DFT results

Compound & Space group & System & Method & Remark & Result & lab value \\
\hline
9R-BaRuO3 & - & uniaxial strain ε = -3.6% along [11-20] & r²SCAN & - & volume 13.5 Å^3/atom & unstrained BaRuO3 (R-3m): volume = 13.78 Å³/atom (diffraction) \\
orthorhombic perovskite YbCrO3 & - & - & r²SCAN & - & volume 10.7 Å^3/atom & - \\
Ba2RhAgGa & No. 129 & - & r²SCAN & - & volume 32.4 Å^3/atom & - \\
Fd-3m MgAl2O4(110) on Pm-3m CsPbCl3(110) & - & - & r2SCAN+rVV10 with HSE06 band edges & - & valence band offset of MgAl2O4 with respect to CsPbCl3 -2.58 eV & - \\
Co2Al5 & P63/mmc & - & r²SCAN & - & sum of the 0 K compliance matrix elements S11 and S12 3.37 1/TPa; elastic compliance constant s13 at T = 0 K -0.84 1/TPa; elastic compliance constant s33 at T = 0 K 4.01 1/TPa & - \\
SrCaTe6 & No. 81 & - & r²SCAN & - & formation energy per atom -0.85 eV atom⁻¹ & - \\
TbMoO4Cl & No. 12 & - & r²SCAN & - & specific heat capacity at constant volume c_V (T = 298 K) 0.388 J g⁻¹ K⁻¹ & - \\
Tl2SrZnF6 & No. 12 & - & HSE & - & calculated min. direct gap 5.28 eV; calculated band gap with SOC 5.08 eV; calculated smallest direct gap including spin–orbit coupling (SOC) 5.08 eV & - \\
TeSO4 & No. 46 & oxygen vacancy, 8c site (0.07, 0.64, 0.5), most favorable growth conditions for this defect & r2SCAN with HSE06 band edges & By its imaginary polar vibration the perfect crystal would distort at 0 K, and these numbers are for the undistorted form & formation energy ΔE_f with the Fermi level at the center of the bandgap 1.01 eV & - \\
Sc2Ti2O7 & No. 12 & - & r²SCAN & - & formation energy per atom -3.56 eV atom⁻¹ & - \\
C17H17NO4Zn & No. 5 & oxygen-site sulfur, Wyckoff position 4c at (0.21, 0.33, 0.33), chemical potentials set by the host's decomposition phases & r2SCAN+rVV10 with HSE06 band edges & - & formation energy ΔE_f with the Fermi level at the center of the bandgap 1.38 eV & - \\
MoGa & I41/amd & - & r2SCAN-L & - & D(E) averaged from about 0.2 eV below to about 0.2 eV above E_F 0.625 states/eV per atom & - \\
Ti4RhGa3 & No. 123 & - & r²SCAN & - & ⟨V_Bader⟩(Ti) 11.3 Å^3; ⟨V_Bader⟩(Rh) 21.2 Å^3; ⟨V_Bader⟩(Ga) 19.0 Å^3 & - \\
Ni2Ru & No. 71 & (012)-oriented surface & r²SCAN & - & vacuum work function 4.98 eV & - \\
Sn8Sb3 & R-3m & - & r2SCAN+rVV10 & - & Sb 5p orbital occupancy per atom 3.3; mean energy of the filled antimony 5p states measured from the Fermi level -2.99 eV & - \\
CaMnOSe & No. 62 & - & r²SCAN & - & EFG V_zz (Ca) -3.49 ×10²¹ V/m²; EFG asymmetry parameter η at the Ca site 0.45; absolute value of eQV_zz/h at the calcium nucleus 3.45 MHz; highest Ca NQR frequency 0.723 MHz; EFG V_zz (Mn) -8.99 ×10²¹ V/m²; EFG asymmetry parameter η at the Mn site 0.40 & - \\
SbMnSe5 & No. 11 & - & HSE & - & D(E) averaged from about 0.4 eV below to about 0.4 eV above E_F 0.299 states/eV per atom; spin polarisation in the vicinity of the Fermi level 20.06 %; maximum site-projected spin moment 3.922 μB & - \\
LaYS3 & No. 62 & at T = 600 K & r²SCAN & - & wavenumber below which modes carry 50% of the heat in a polycrystal with 100 nm grains 63 cm-1; wavenumber below which modes carry 90% of the heat in a polycrystal with 100 nm grains 152 cm-1 & - \\
NiP4 & No. 14 & - & r²SCAN & - & imaginary part of the interband dielectric function at 3 eV 14; imaginary part of the interband dielectric function at 5 eV 16 & - \\
Au4Al3 & No. 139 & - & PBEsol + SOC & - & plasma frequency along the a axis 4.9 eV; plasma energy along the c axis 3.7 eV & - \\
zinc blende SiGe & No. 216 & germanium-site boron neighboring silicon-site gallium, atomically ordered alloy & HSE & - & M_tot (q = -2) 0 μB & - \\
In3GaO6 & No. 148 & indium vacancy & r2SCAN with HSE06 band edges & - & 0–0 transition energy for electron capture starting from charge state +1 1.64 eV; classical activation energy for non-radiative electron capture by a centre of charge +1 0.00 eV & - \\
Ni2AlSi & No. 225 & - & TM & - & calculated band gap 0.00 eV & - \\
Ba4Sb6O19 & No. 197 & - & r²SCAN & - & E_hull 0.0 meV/atom; cohesive energy 4.82 eV atom⁻¹; density ρ 6.02 g/cm^3; spin-orbit-corrected formation energy per atom -2.139 eV atom⁻¹ & - \\
Al2Se3 & No. 9 & n-type carriers & HSE06 + SOC & - & (S²σ/τ)_max at room temperature subject to abs(S) ≥ 100 μV/K 2.0 ×10¹⁰ W/(m K² s) & - \\
LaBiS & I4/mmm & - & HSE & - & calculated band gap 0.00 eV & - \\
ErInCu4 & No. 216 & with the lattice vectors of ErAuCu4 & HSE & - & net magnetic moment μ 0.51 Bohr magnetons per atom & - \\
Rb2USb2Se6 & No. 12 & - & r2SCAN+rVV10 & - & E_hull 14 meV/atom; cohesive energy 3.68 eV atom⁻¹; density ρ 5.15 g/cm^3; spin-orbit-corrected formation energy per atom -0.992 eV atom⁻¹ & - \\
4H-SiC & P63mc & F on C's site next to Mg on Si's site & r²SCAN & - & (−/+) thermodynamic transition level above the valence band edge 1.49 eV & - \\
Pmmn TaNi3(010) on Cmcm ZrTe5(010) & - & - & r2SCAN+rVV10 & - & work of separation per unit area 2.32 J/m2; closest atomic contact across the interface 2.50 angstrom; ΔΦ (TaNi3 relative to ZrTe5) -0.0190 eV & - \\
MgTi2Pt2 & No. 127 & (101)-oriented surface, 9.6 Å thick film & HSE & - & calculated band gap 0.00 eV & - \\
SnBi & C2/m & - & r2SCAN+rVV10 & - & reflectance at a wavelength of 450 nm 85 %; reflectance at a wavelength of 550 nm 86 %; reflectance at a wavelength of 633 nm 86 %; reflectance at a wavelength of 650 nm 86 % & - \\